We ran r2SCAN+D3(BJ) on Te5Se3O16 [Pm] and found that its highest Γ-point phonon frequency of the simulation cell is 891.5 cm^-1. When Au₂Ga₂Se₃S [C2, monoclinic] (at 300 K) is calculated with DFT-r2SCAN, the lattice thermal conductivity κ_L of an individual 100 nm crystallite along the a axis is 0.65 W/(m·K), the κ_L along b in a single 100 nm grain is 0.65 W/(m·K) and the intragrain lattice thermal conductivity along c for a grain size of 100 nm is 0.44 W/(m·K). We ran DFT-r2SCAN on Mg₅Pt₆Zn [Immm, orthorhombic] and found that its intraband plasma frequency is 6.96 eV, its rms band velocity at the Fermi level is 10.1 ×10⁵ m/s, its product of electrical resistivity ρ and carrier mean free path λ is 10.6 ×10⁻¹⁶ Ω m², its minimum plasma energy ħω_p is 5.48 eV, its Drude plasma energy (maximum over directions) is 7.67 eV and its ρλ product along the best axis is 8.57 ×10⁻¹⁶ Ω m². We ran r2SCAN+rVV10 on C13H9BrN2 [P-1] and found that its ΔE_hull is 334 meV atom⁻¹, its atomisation energy per atom is 5.19 eV/atom and its mass per unit volume is 1.68 g/cc. When IrGa5 [I4/mcm] is calculated with DFT-r2SCAN (remark: metallic, and in good metals electrons carry most of the heat), the Pugh's ratio B/G is 2.54, the speed of longitudinal sound waves is 4.26 km/s, the shear wave velocity is 2.16 km/s, the Debye velocity is 2.42 km/s, the θ_D is 281 K and the minimum lattice thermal conductivity is 0.73 W/(m·K). We ran DFT-r2SCAN on a Mg₃NbRh₄(112) slab [Pmmm, orthorhombic] and found that its work function φ is 4.36 eV. When Ag₂Al₃ [P1, triclinic] is calculated with DFT-r2SCAN, the formation energy is 0.01 eV/atom. We ran DFT-r2SCAN on ZrAs₂ [Pnma, orthorhombic] and found that its bulk elastic modulus is 117 GPa. When H at an interstitial site (Hᵢ) in RhF₃ [R3̄c, rhombohedral] is calculated with r2SCAN with HSE06 band edges, the zero-phonon energy for hole capture at a centre of charge 0 is 2.06 eV, the relaxation energy for hole capture in charge state 0 is 0.13 eV, the vertical emission energy for radiative hole capture by the 0 state is 1.93 eV and the full width at half maximum of the emission band at room temperature for hole capture at charge 0 is 0.20 eV. When SrCdIn [C2/m, monoclinic] is calculated with DFT-r2SCAN, the mass per unit volume is 5.95 g/cc, the signed distance to the hull of all other phases (positive above) is 10 meV atom⁻¹, the atomisation energy per atom is 2.27 eV/atom and the electronic DOS g(E_F) is 0.41 per eV per atom. When KFeO₂ [Pbca, orthorhombic] is calculated with DFT-PBE, the spin moment of iron is 3.20 Bohr magnetons. Experimentally, it has an ordered moment of 3.91 μB (for Fe, neutron powder diffraction). We ran MACE-MPA-0 (machine-learned potential) on AgCuZnGeTe4 [I-4] (-1.5% biaxial strain in the (001) plane) and found that its lowest zone-center optical phonon frequency (negative if imaginary) is 37.12 cm^-1. We ran r2SCAN+rVV10 on RbTl₂TaI₈ [P2/m, monoclinic] and found that its I 5p electron count per atom (filled states) is 5.2 and its normalized first moment of the occupied I 5p projected density of states about the VBM is -2.17 eV. When P-31m SrSb2O6(11-20) on C2/c ZnSiO3(100) is calculated with r2SCAN+rVV10, the work of separation is 1.27 J m-2, the minimum distance across the interface d_min is 1.90 Å and the interfacial dipole is 0.497 eV. When Hg₂Sn₃S₈ [C2/m, monoclinic] is calculated with r2SCAN+rVV10, the average Bader charge of Hg is 0.57 e, the average Bader charge of Sn is 1.69 e and the average Bader charge of S is -0.78 e. We ran r2SCAN+rVV10 on Heusler Co₂FeGa(110) grown on orthorhombic HfGeTe₄(010) and found that its minimum distance across the interface d_min is 2.49 Å and its interfacial dipole is -0.03 eV. We ran DFT-r2SCAN on LiBaBS₃ [P2₁/c, monoclinic] and found that its ΔE_hull is 0.0 meV atom⁻¹, its atomisation energy per atom is 4.61 eV/atom and its mass per unit volume is 3.21 g/cc. When Mn2CoSn [Imm2] is calculated with DFT-r2SCAN, the mean Mn Bader volume is 13.0 Å³, the mean Co Bader volume is 14.4 Å³ and the mean Sn Bader volume is 20.0 Å³. We ran DFT-r2SCAN on Cr4As3P [Pmm2] and found that its slope of ln(magnetic moment) vs. ln(volume) is 0.79 and its hydrostatic bulk modulus is 105 GPa. We ran r2SCAN+U on Ba₂CuOsO₆ [I4/mmm, tetragonal] and found that its energy width ΔE of the hyperbolic window is 0.23 eV and its ⟨ε_2^inter⟩ (800–2500 nm) is 0.17. We ran DFT-r2SCAN on Mg₂ZrN₂ [P3̄m1, trigonal] and found that its λ_ep is 0.34, its relative contribution of the three lowest phonon branches to λ is 17 %, its T_c is 0.13 K, its superconducting critical temperature T_c (anisotropic calculation) is 0.32 K, its McMillan T_c is 0.15 K and its Allen–Dynes T_c is 0.15 K. We ran GLLB-SC on MgCdTe₂ [R3m, rhombohedral] (-2% uniaxial strain along [0001]) and found that its calculated minimum direct energy gap is 2.273 eV. When N on O's site in CaBi2Ta2O9 [Cmc21] (site 8b at 0.09 0.45 0.15) is calculated with r2SCAN with HSE06 band edges, the PL band width W(300 K) for electron capture by the 0 state is 0.66 eV. When LaMg₁₀Ag₂ [Fmmm, orthorhombic] is calculated with DFT-r2SCAN, the reflectance dip wavelength is 480 nm and the reflectance at the dip is 67 %. We ran vdW-DF2 on HfWTi₃C₅ [R3m, rhombohedral] (at 6 GPa) and found that its density of states within about 0.2 eV of the Fermi energy is 0.261 states/eV per atom. We ran PBEsol+DMFT on MnPt7 [R-3m] and found that its maximum dynamically screened moment of a d shell in the paramagnetic state is 4.160 Bohr magnetons and its maximum instantaneous local moment of a d shell is 4.240 Bohr magnetons. We ran DFT-r2SCAN on Rb₃Li₂GaMo₄O₁₆ [I4̄2d, tetragonal] and found that its electric field gradient V_zz at Li is 0.015 ×10²¹ V/m², its (V_xx − V_yy)/V_zz at the Li site is 0.22, its absolute value of the nuclear quadrupole coupling constant of lithium is 0.015 MHz, its position of the highest-frequency peak in the lithium NQR spectrum is 0.007 MHz, its electric field gradient V_zz at Ga is -1.49 ×10²¹ V/m² and its (V_xx − V_yy)/V_zz at the Ga site is 0.00. When C₁₄H₁₁O₄Rb [C2/c, monoclinic] is calculated with r2SCAN+rVV10, the m_e* is 4.00 mₑ. We ran r2SCAN+U on Ag2CrO2 [P-3m1] and found that its CIELAB lightness L* is 56, its CIELAB a* is 17, its CIELAB b* is 14 and its C* value in CIELAB color space is 21. We ran DFT-r2SCAN on Fe at an interstitial site (Feᵢ) in Sc₅TaN₆ [C2/m, monoclinic] and found that its partial atomic volume of a single added Fe atom is 19.2 Å³ and its net cell magnetic moment change ΔM for one added Fe atom is 0.80 Bohr magnetons. We ran r2SCAN+rVV10 on NaBaNbSe₄ [P2₁/m, monoclinic] and found that its electric field gradient V_zz at Na is 0.40 ×10²¹ V/m², its (V_xx − V_yy)/V_zz at the Na site is 0.07, its absolute value of the nuclear quadrupole coupling constant of sodium is 1.01 MHz, its position of the highest-frequency peak in the sodium NQR spectrum is 0.506 MHz, its electric field gradient V_zz at Ba is -4.94 ×10²¹ V/m² and its (V_xx − V_yy)/V_zz at the Ba site is 0.34. When ZnMo8O10 [I41] is calculated with r2SCAN+U, the energy separation to the next valence band of the same spin is 0.00 eV.